## Al2BAs3 in P3m1, trigonal, -1% uniaxial strain parallel to [0001]
MS2 results
average volume per atom: 19.7 Å^3/atom

## Mg0.509Hg0.491S in F-43m, cubic, disordered solid solution
r2SCAN+rVV10 results
energy of mixing: 6.2 meV atom⁻¹
solid-solution interaction parameter W: 0.049 eV per shared site
calculated density: 4.96 g/cc
(V − V_Vegard)/V_Vegard: -0.3 %

## BaCu2GeSe2S2 in C2
r2SCAN results
electronic dielectric permittivity εel (r2SCAN meta-GGA): 6.46

## Cs2OSeCl4 in Cmcm, orthorhombic
r2SCAN+rVV10 results
effective mass of electrons: 1.60 m_e

## MgHf2Ir3(110) in P4/mmm, tetragonal, film thickness 8.9 Å
r2SCAN+rVV10 results
surface energy σ: 2.23 J m-2

## Sr4CrRe2O12 in R-3m, rhombohedral
r2SCAN+U results
closest Re–O contact distance: 1.83 angstrom
closest Cr–O contact distance: 1.97 angstrom
closest Sr–O contact distance: 2.63 angstrom

## KMnSbI6 in P312, trigonal
r2SCAN+U+rVV10 shifted to the HSE06 gap results
direct absorption onset at α = 1 μm⁻¹: 3.05 eV
calculated optical absorption onset relative to Eg: 0.00 eV
direct absorption onset at α = 10 μm⁻¹: 3.14 eV
linear absorption coefficient (direct transitions, 589 nm): 0.00 per μm
ideal PCE at 0.5 μm absorber thickness (direct transitions only): 4.0 %

## Sc2Ni4Ga3 in Cmce, orthorhombic
r2SCAN results
average volume per atom: 14.2 Å^3/atom

## ZnVO3 in Pnma
r2SCAN+U results
mean net atomic charge of Zn from Bader analysis: 1.38 e
mean net atomic charge of V from Bader analysis: 2.23 e
mean net atomic charge of O from Bader analysis: -1.20 e

## C40 niobium disilicide in P6422, hexagonal
r2SCAN results
remark: metallic, and in good metals electrons carry most of the heat
electronic heat conductivity λe at 300 K by the Wiedemann–Franz–Lorenz law: 24 W/m-K
B/G ratio: 1.21
longitudinal acoustic velocity: 8.26 km s⁻¹
speed of sound (transverse waves): 5.17 km s⁻¹
vm: 5.70 km s⁻¹
Debye temperature (ΘD): 695 K
minimum lattice thermal conductivity: 1.7 W/m-K
experimental value: Debye temperature 608 K (calorimetric, low-temperature specific heat)

## CaCo2P2 in I4/mmm
r2SCAN results
magnetization M: 0.28 Bohr magnetons per atom

## YGa in Cmcm, orthorhombic
BEEF-vdW, with its ensemble's spread results
E_f: -0.65 eV atom⁻¹
experimental value: formation enthalpy -140 kJ/mol (powder, high-temperature direct synthesis calorimetry)

## CaFeCoC2 in I-4m2, tetragonal
r2SCAN results
mean imaginary part of the interband dielectric function from 800 to 2500 nm: 16

## Nb2RuPtSn2(001) in I-42d, tetragonal, terminated by RuPt over Nb2Sn2
r2SCAN results
work function Φ: 4.06 eV

## HfTi3O8 in P-1, triclinic
r2SCAN results
Hf a-axis RMS displacement at 298 K: 0.056 angstrom
RMS atomic displacement (Hf, b axis, 298 K): 0.056 angstrom
rms vibrational amplitude of hafnium in the c direction at 298 K: 0.057 angstrom
Ti a-axis RMS displacement at 298 K: 0.066 angstrom
RMS atomic displacement (Ti, b axis, 298 K): 0.065 angstrom
rms vibrational amplitude of titanium in the c direction at 298 K: 0.064 angstrom

## orthorhombic lead hafnate in Pbam, orthorhombic, temperature: 300
r2SCAN results
lattice thermal conductivity κL in the c direction at 300 K from the phonon BTE with the r2SCAN functional: 1.16 W/m-K

## Pt3Ni2Au in P4/mmm, at 2.5 GPa
LDA results
density of states N(E) averaged over approximately EF ± 0.2 eV: 1.504 states/eV per atom
spin polarisation in the vicinity of the Fermi level: -20.54 %
max. atomic spin moment ms: 0.476 μ_B

## SrPuV2O8 in I-4m2, tetragonal
r2SCAN results
m* of holes parallel to the (001) plane: 9.1 m_e
hole effective mass along c: 8.2 m_e

## LaFeGa4 in Pmma, orthorhombic
r2SCAN results
maximum local spin magnetic moment μ_spin within a sphere: 1.90 μ_B

## NbFeB2 in Pnma, orthorhombic
r2SCAN results
single-crystal elastic constant C11: 458 GPa
single-crystal elastic constant C12: 140 GPa
single-crystal elastic constant C13: 116 GPa
single-crystal elastic constant C22: 524 GPa
single-crystal elastic constant C23: 155 GPa
single-crystal elastic constant C33: 510 GPa

## C15H18N2O5 in P-1
r2SCAN+rVV10 results
electron mass 2° off the [110] direction: 6.4 m_e
effective mass of electrons at an angle of 24° to the crystallographic a axis: 15 m_e

## Li2TaN2F in Pmmn, orthorhombic
r2SCAN results
effective hole mass parallel to a: 0.25 m_e
effective hole mass parallel to b: 0.33 m_e

## MgPbSn2Te4 in P2/m, monoclinic
r2SCAN results
average volume per atom: 31.7 Å^3/atom

## BaGe2As2 in P42mc, Si on As's site
HSE06 results
acceptor ionization energy (-/0): 0.17 eV
Ec − ε(-/0): 0.53 eV